Within r²SCAN+rVV10, TiOCl (space group No. 59) is found to have an exfoliation energy of 14.3 meV/Å².
Within DFT (LDA), hexagonal ZnS is found to have a lowest optical phonon at the zone centre (negative if imaginary) of 71.86 cm⁻¹.
Within DFT (r2SCAN), SrNiMnN2 (space group Pmmn) is found to have a volume of 15.6 Å³/atom.
Within r²SCAN, under hydrostatic pressure, CsYMgTe₂Se (space group No. 63) is found to have a bulk modulus under hydrostatic pressure of 20 GPa.
MgGeN₂ (space group No. 160) was studied in DFT-PBEsol, where its lowest optical phonon at the zone centre (negative if imaginary) equals 152.4 cm⁻¹.
Within r²SCAN+U+rVV10, CsW2Cl7 (space group I4/mmm) is found to have a formation energy of -1.14 eV/atom.
Experiment gives Ge (diamond type, Fd-3m) a density of 5.35 g/cm³. β-tin Ge (space group I41/amd) was studied in hybrid DFT (HSE06), where its density equals 6.50 g/cm³.
Within PET-OMAD-S (machine-learned potential), MgIn2GeN4 (space group I-4) is found to have an elastic constant C44 of 91.14 GPa, a Poisson's ratio (Hill average) of 0.301, a longitudinal speed of sound in a polycrystal of 6.224 km/s, a transverse speed of sound in a polycrystal of 3.323 km/s and an elastic Debye temperature of 463.8 K.
Si: the Si(001) surface with 1 As, 2 B and 2 H added, structure 3444d5 was studied in PBEsol, where its energy from the start equals -4.30 eV.
Within DFT (r2SCAN), TaMo₃ (space group No. 221) is found to have a density of states within about 0.2 eV of the Fermi level of 1.456 states/eV per atom and a mean Fermi velocity of 3.346 10⁵ m/s.
Within r²SCAN+rVV10, Cs₂SnO₂ (space group No. 14) is found to have a net magnetic moment of 0.00 μB/atom.
Within DFT (r2SCAN), MoSi2-type Ti₂Pd is found to have a density of states within about 0.2 eV of the Fermi level of 0.581 states/eV per atom, a mean Fermi velocity of 4.448 10⁵ m/s, a Drude plasma energy (mean over directions) of 4.568 eV, a Drude plasma energy (in the basal plane) of 4.848 eV, a Drude plasma energy (along c) of 3.948 eV and a resistivity times mean free path, ρλ (mean over directions) of 11.34 10⁻¹⁶ Ω m².
In experiments on SrCuSF (P4/nmm), the band gap is 3.1 eV. SrCuSF (space group No. 129) was studied in DFT (r2SCAN), where its calculated least direct gap equals 2.04 eV.
Within DFT (LDA), half-Heusler LiCdN (space group F-43m) is found to have a lowest optical phonon at the zone centre (negative if imaginary) of 315.2 cm⁻¹.
Within DFT (r2SCAN), K₂SnSe₂ (space group No. 62) is found to have a net magnetic moment of 0.00 μB/atom.
MgFe₃O₆ (space group No. 146) was studied in DFT (r2SCAN), where its formation energy equals -1.84 eV/atom.
Within mBJ, LiI (space group Fm-3m) (-1.5% biaxial strain in the (001) plane) is found to have a mean electron effective mass of 0.56 m_e.
shandite Rh₃Sn₂S₂ (space group No. 166) was studied in DFT-PBEsol, where its volume equals 17.3 Å³/atom.
Within DFT (r2SCAN), Ba₄Cu₃ReO₁₂ (space group No. 166) is found to have a density of 6.95 g/cm³, an energy above competing phases of 52 meV/atom and a cohesive energy of 5.02 eV/atom.
BaIr₂As₂ (space group No. 139) was studied in DFT (r2SCAN), where its bulk modulus equals 96 GPa.
Within r²SCAN+rVV10, from the optical spectrum, Ca₂NbON₂ (space group No. 164) is found to have a plasma energy of the free electrons of 3.59 eV.
Within DFT-PBE, NaCl-type ScC is found to have a volume of 12.8 Å³/atom.
Within PBEsol, from the optical spectrum, MgIr₄ (space group No. 87) (wavelength: 633, thickness: 10) is found to have a plasma energy of the free electrons of 3.39 eV.
Experiment gives NaSbTe2 (alloy, Fm-3m) a band gap of 0.47 eV. NaSbTe₂ (space group No. 166) was studied in hybrid DFT (HSE06), where its calculated least direct gap equals 1.45 eV.